Task: estimate the HSE06 result for a H_{i} center in AgInTe2 (space group I-42d, No. 122) (remark: further charges may be stable).
Answer: (+1/-1) defect level above the top of the valence band 0.88 eV and (+1/-1) defect level below the bottom of the conduction band 0.11 eV

Task: estimate the r²SCAN result for Zr4InC2S (space group P-6m2).
Answer: ε2^inter(3 eV) 12 and ε2^inter(5 eV) 10

Q: What does r²SCAN give for HoPdGa2 (space group Cmcm, No. 63)?
A: The distance between nearest gallium atoms is 2.57 Å, the shortest Pd–Ga distance is 2.64 Å and the shortest Ho–Pd distance is 2.90 Å.

Task: estimate the r²SCAN result for ZnGa5Al4 (space group C2/m, No. 12).
Answer: ε2^inter(3 eV) 11 and ε2^inter(5 eV) 2.0

Q: What does r2SCAN+U give for MnSnF4 (space group I41md, No. 109)?
A: The energy separation to the next valence band of the same spin is 0.30 eV.

Q: What does r2SCAN+rVV10 give for a film of ZrB12 (111) [Fm-3m] on Cu3Au (111) [Pm-3m]?
A: The ideal work of separation (W_sep) is 3.75 J/m², the shortest film–substrate distance is 2.13 Å and the work function of ZrB12 minus that of Cu3Au is 1.11 eV.

In the lab, MgCuSb (F-43m) shows a = 6.15 Å.
Q: What does GGA-PBEsol give for half-Heusler MgCuSb?
A: The unit-cell edge length a is 6.165 Å, the theoretical density is 5.942 g/cm³, the average nearest-neighbor distance ⟨dNN⟩ is 2.669 Å and the mean Sb–neighbor distance (4 nearest neighbors) is 2.669 Å.

Task: estimate the r2SCAN+rVV10 result for a RuAl (110)/SrHfO3 (001) stack (remark: this method failed a lab check: a work of adhesion's change between two substrates).
Answer: separation work 1.47 J/m², work of adhesion Wad (at most 2γ_metal) 1.47 J/m² and contact angle 117 deg

Task: estimate the r2SCAN+U result for CuZrTiO5 (space group P212121, No. 19).
Answer: mean Cu spin magnetic moment including the spin polarization it induces 1 μB

Q: What does r2SCAN with HSE06 band edges give for Nd substituting for Sn in tin disulfide (space group Fd-3m) (remark: further charges may be stable; 4f levels left out)?
A: The (+1/-1) defect level above the top of the valence band is 0.50 eV and the (+1/-1) defect level below the bottom of the conduction band is 1.57 eV.

Q: What does r²SCAN give for Sr2LaCu3O6 (space group P4/mmm, No. 123)?
A: The Néel temperature is 202 K, the magnetic ordering temperature in the mean-field approximation is 360 K, the asymptotic Curie temperature is -319 K, the bandwidth of spin-wave excitations is 433 meV, the spin-wave velocity along the fastest direction is 130 km s⁻¹ and the lowest magnon velocity is 12 km s⁻¹.

When Zr9Ni11 (I4/m) is measured, the volume is 16.13 Å³/atom (diffraction).
Task: estimate the r²SCAN result for Zr9Ni11 (space group I4/m, No. 87).
Answer: atomic volume 16 Å3/atom

Task: estimate the r2SCAN with HSE06 band edges result for interstitial S in chalcopyrite CuInS2 (space group I-42d) (in the growth that favours it most).
Answer: formation energy (EF = Eg/2) 1.88 eV

Q: What does r²SCAN give for WFe2 (space group P63/mmc, No. 194)?
A: The phonon free energy Fph(50 K) is 38 meV/atom, the phonon free energy Fph(100 K) is 36 meV/atom, the phonon free energy Fph(200 K) is 21 meV/atom, the phonon free energy Fph(298 K) is -4 meV/atom, the phonon free energy Fph(600 K) is -123 meV/atom and the phonon free energy Fph(1000 K) is -339 meV/atom.

Q: What does HSE06 give for Cs2LiMoCl6 (space group R-3m)?
A: The largest magnitude of the magnetisation integrated over one Mo-centred atomic sphere is 2.11 μB.

Task: estimate the r2SCAN+U result for the (0001) surface of Ni2Mn3O8 (space group R-3m) (remark: may be polar).
Answer: surface energy γ 1.3 J/m²

Task: estimate the r²SCAN result for Be2PN3 (space group Cmc21, No. 36) (+1.5% strain along the [001] axis, no transverse cell relaxation) (remark: without LO-TO splitting).
Answer: highest optical phonon frequency at Γ 1016 cm⁻¹

Q: What does r²SCAN give for BaSc2(SeO3)4 (space group P-1, No. 2)?
A: The shortest Se–O distance is 1.68 Å, the shortest Sc–O distance is 2.07 Å and the shortest Ba–O distance is 2.73 Å.

Task: estimate the HSE06 result for interstitial H in Rb2SbB3O8 (space group P21/c).
Answer: (+1/-1) defect level above the top of the valence band 3.78 eV and (+1/-1) defect level below the bottom of the conduction band 1.89 eV

Q: What does r²SCAN give for ZnC2O4 (space group P21/c, No. 14)?
A: The calculated dE_g^dir/d ln V is -0.45 eV and the hydrostatic bulk modulus is 40.0 GPa.

Q: What does evGW0 give for Mg2ZnAs2 (space group P3m1, No. 156)?
A: The calculated bandgap energy is 1.4 eV.

When Ti2O3 (R-3c) is measured, a = 5.155, c = 13.61 Å (corundum).
Q: What does vdW-DF-cx give for corundum-type Ti2O3?
A: The unit-cell edge length a is 5.059 Å and the lattice parameter c is 13.852 Å.

As measured, CdTe (F-43m) has a = 6.477 Å (cubic).
Q: What does PBE0 give for zinc-blende CdTe (space group F-43m)?
A: The unit-cell edge length a is 6.566 Å.

Task: estimate the GFN1-xTB (tight binding) result for 3R-NbS2 (space group R3m, No. 160) (+1% biaxial strain parallel to (0001)) (remark: doubtful: it relaxed to a cell whose proportions differ from the given one's by over 8%).
Answer: lowest optical-branch frequency at the BZ center (negative for an imaginary mode) 148.8 cm⁻¹

Task: estimate the HSE06 result for Rb2MnCl6 (space group Fm-3m).
Answer: calculated smallest valence-to-conduction band separation at the same k-point 2.06 eV

Task: estimate the MACE-MPA-0 (machine-learned potential) result for Hf5Zn (space group P4/mmm).
Answer: atomic volume 21 Å3/atom

Q: What does r²SCAN give for Li3AlN2 (space group Ia-3, No. 206) (600 K)?
A: The phonon thermal conductivity (κph) is 6.2 W m-1 K-1, the κL (isotopically pure) is 6.3 W m-1 K-1, the lattice thermal conductivity including grain-boundary scattering (100 nm grains) is 5.4 W m-1 K-1, the phonon thermal diffusivity Dph is 1.5 mm²/s, the volumetric heat capacity at constant volume is 4.23 MJ/(m³ K) and the heat-capacity-weighted anharmonic phonon linewidth as a percentage of frequency is 3.1.

As measured, Tm (P63/mmc) has a = 3.54, c = 5.56 Å (hexagonal).
Task: estimate the vdW-DF3-opt2 result for hcp Tm.
Answer: unit-cell edge length a 3.509 Å and lattice parameter c 5.445 Å

Q: What does DD-PBE0+SOC give for LiVF6 (space group C2/m, No. 12)?
A: The calculated Eg (direct) is 7.486 eV.

Task: estimate the HSE06+BSE result for K2CaCl4 (space group C2/m, No. 12) (-1% biaxial strain parallel to (010)).
Answer: lowest direct exciton binding energy 1.083 eV, photon energy of the first optically allowed exciton resonance 5.453 eV and refractive index at 589 nm including excitonic effects 1.760

Task: estimate the GGA-PBEsol result for Al3As2Sb (space group P3m1, No. 156) (+2% biaxial strain parallel to (0001)).
Answer: lowest optical-branch frequency at the BZ center (negative for an imaginary mode) 51.82 cm⁻¹, direction-averaged lattice contribution to the thermal conductivity at 300 K 32.56 W m-1 K-1, κL (⊥ c, 300 K) 37.19 W m-1 K-1, c-axis lattice thermal conductivity at 300 K 23.30 W m-1 K-1 and mean κ_lat of the monoisotopic crystal at T = 300 K 32.92 W m-1 K-1

Task: estimate the r2SCAN with HSE06 band edges result for a Vac_{O} center in Hf3SnO8 (space group P2, No. 3) (crystallographic site 2e, x/a = 0.23, y/b = 0.92, z/c = 0.33) (remark: further charges may be stable).
Answer: (+2/0) defect level above the top of the valence band 2.77 eV and (+2/0) defect level below the bottom of the conduction band 2.73 eV